compound & symmetry & theory & α_V/3 (300 K) [×10⁻⁶ K⁻¹] & heat-capacity-weighted average of the mode Grüneisen parameters at room temperature & C_p(300 K) [J/(mol K)] & standard entropy at 298.15 K [J/(mol K)] & measured \\
\hline
NbMn & Pm-3m & PET-OMAD-S (machine-learned potential) & 8.051 & 1.889 & 46.68 & 55.98 & - \\
VMo3 & Fm-3m & GGA-PBEsol & 5.148 & 1.558 & 93.28 & 106.08 & - \\
antiperovskite Sr3NSb & Pm-3m & PET-OMAD-S (machine-learned potential) & 8.246 & 0.830 & 118.00 & 195.60 & - \\
ZrGe & Fm-3m & GGA-PBEsol & 7.727 & 1.417 & 47.46 & 61.76 & - \\
B1 lead(II) selenide (PbSe) & - & PET-OMAD-S (machine-learned potential) & 21.85 & 2.177 & 51.32 & 105.02 & linear thermal expansion coefficient 19.4 10⁻⁶/K (cubic, 300 K), Grüneisen parameter 1.65 (NaCl type), heat capacity 50.2 J/(mol K) (cubic, 298 K), standard entropy 24.5 cal/(mol K) (NaCl type, 298 K) \\
indium(III) antimonide-I (InSb) & - & r²SCAN & 5.991 & 0.687 & 48.52 & 87.24 & linear thermal expansion coefficient 5.04 10⁻⁶/K (I, single crystal, 300 K), Grüneisen parameter 0.8, heat capacity 49.5 J/(mol K) (298.15 K, evaluated compilation), standard entropy 20.95 cal/(mol K) (298 K) \\
RuAl2 & I4/mmm & r²SCAN & 7.439 & 1.598 & 64.71 & 63.84 & RuAl2 (orthorhombic TiSi2 type, Fddd): heat capacity 62.01 J/(mol K) (ceramic, 300 K, laser flash) \\
ordered Ba0.5Sr0.5 & Pm-3m & GGA-PBEsol & 21.78 & 0.899 & 26.20 & 58.84 & - \\
In8AuCu3 & Pm-3m & PET-OMAD-S (machine-learned potential) & 21.68 & 2.245 & 304.7 & 524.6 & - \\
Cr3V & Fm-3m & PET-OMAD-S (machine-learned potential) & 8.140 & 1.745 & 89.72 & 92.24 & - \\
Ga2AgLiTe4 & I-4 & GGA-PBEsol & 8.075 & 0.690 & 190.32 & 330.96 & - \\
B1 cesium iodide (CsI) & - & GGA-PBEsol & 39.76 & 1.626 & 52.54 & 126.14 & CsI (CsCl structure, Pm-3m): Grüneisen parameter 2 (298 K, thermal expansion data); CsI (CsCl type, Pm-3m): linear thermal expansion coefficient 48 10⁻⁶/K (single crystal), heat capacity 52.8 J/(mol K); CsI (Pm-3m): standard entropy 123.1 J/(mol K) (298 K) \\